The first ionisation energy is 479 kJ/mol for Lr, 762 kJ/mol for iron, 606 kJ/mol for Cf and 728 kJ/mol for tantalum.